DFT results

Within DFT (r2SCAN), ordered In0.5Ga1.5O3 (Cm) is found to have a calculated E_gap of 2.34 eV. Experimentally, In0.5Ga1.5O3 (alloy) has a band gap of 4.55 eV (film).

Within G0W0 from r²SCAN, zinc-blende BP (on the r2SCAN structure) is found to have a calculated E_gap of 2.15 eV. Experimentally, it has a band gap of 2.0 eV (300 K).

Within HSE12, ordered Sn1.5GeSi0.5N4 (R3m) (at 6 GPa) is found to have a calculated E_gap of 2.53 eV.

Within DFT (r2SCAN), Cs2TiBr5I (I4mm) is found to have a calculated E_gap of 1.40 eV.

Y6PoO12 (R-3) was studied in hybrid DFT (HSE06), where its calculated E_gap equals 2.83 eV.

Zn3Mg2S2O3 (P1) was studied in DFT (r2SCAN), where its calculated E_gap equals 2.24 eV.

Within hybrid DFT (HSE06), C2H12Br4HgN6 (C2/c) is found to have a calculated E_gap of 4.04 eV.

Within hybrid DFT (HSE06), the (010) facet of Cu3AsSe4 (Pmn2_1) (13.4 Å film) is found to have a calculated E_gap of 0.00 eV. Experiment gives bulk Cu3AsSe4 (I-42m) a band gap of 0.88 eV (298 K).

Cu3GeTe2 (P6_3/mmc) was studied in r²SCAN+rVV10, where its calculated E_gap equals 0.00 eV.

The (110) facet of Al4Ni3Ru2Ti (P4mm) (6.3 Å film) was studied in HSE12s, where its calculated E_gap equals 0.00 eV.

Within DFT-PBEsol, Hg2Cd2Se3Te (Pm) (+0.75% biaxial strain in the (100) plane) is found to have a calculated E_gap of 0.00 eV.

Within DFT (r2SCAN), PtYbP (P-6m2) is found to have a calculated E_gap of 0.00 eV.

Within HSE12s, the (110) facet of Fe4Ge (I4/m) (8.7 Å film) is found to have a calculated E_gap of 0.00 eV.

Zr2Co3CuAl2 (P3m1) was studied in DFT (r2SCAN), where its calculated E_gap equals 0.00 eV.

Within rVV10, C7H7NO3S (P-1) (at 6 GPa) is found to have a calculated E_gap of 1.24 eV.

Within hybrid DFT (HSE06), YKTe2 (R-3m) is found to have a calculated E_gap of 1.97 eV.

Within hybrid DFT (HSE06), InCdPd10 (C2/m) is found to have a calculated E_gap of 0.00 eV.

Zn2Mo2C (P6_3/mmc) was studied in DFT (LDA), where its calculated E_gap equals 0.00 eV.

Within hybrid DFT (HSE06), La2I3Cl3 (P-6) is found to have a calculated E_gap of 3.85 eV.

zircon-type LuVO4 (I41/amd) (on the r2SCAN structure) was studied in DD-RSH-CAM with spin-orbit coupling, where its calculated E_gap equals 5.99 eV. In the lab, LuVO4 (I41/amd) shows an optical gap of 3.76 eV (at an unstated temperature, by optical absorption, on a single crystal).

Within DFT (r2SCAN), Zr3Au4Al2 (C2/m) is found to have a calculated E_gap of 0.00 eV.

Within PBE0, InPS4 (I-4) (on the r2SCAN structure) is found to have a calculated E_gap of 4.20 eV. Measurements on it find a band gap of 3.44 eV.

Within DFT-PBEsol, GaCoIrSc (F-43m) is found to have a calculated E_gap of 0.00 eV.

Ga2InBaGe (Imm2) was studied in DFT (r2SCAN), where its calculated E_gap equals 0.00 eV.